Calculated properties

Crystal, Space group, System, Functional, Calculated band gap [eV], lab value
NaNCO, R3m, -, WC, 4.5, -
SrAl2Si2, P-3m1, +2% uniaxial strain along [0001], r2SCAN, 0.0, -
B1 ScN, -, at 3 gigapascals, r2SCAN, 0.3, ScN (Fm-3m) at ambient pressure: band gap 0.9 eV
NaZnInCl4, Pnma, -, HSE06, 4.6, -
ordered Mg0.25Zn0.75Pt, P4/mmm, -, r2SCAN, 0.0, -
ZnAl2O4 spinel, -, biaxially strained by +1.5% in the (001) plane, PBE, 3.7, -
magnesite (MgCO3), R-3c, -, DD-r2SCANH, 9.8, -
Rb2MgBeF6, Fm-3m, -, HSE06, 9.8, -
ordered Ge0.5Si0.5O2, I-4, -, RPBE, 5.1, -
CO2, Fddd, -, PBE+D3, 5.3, -
MgZn2O3, I-4m2, -, PBE+D3(BJ), 1.6, "MgZn2O3 (alloy, P63mc): band gap 3.99 eV (film, optical transmission)"
HgF2, Fm-3m, at 1.5 GPa, PBE+SOC, 0.5, -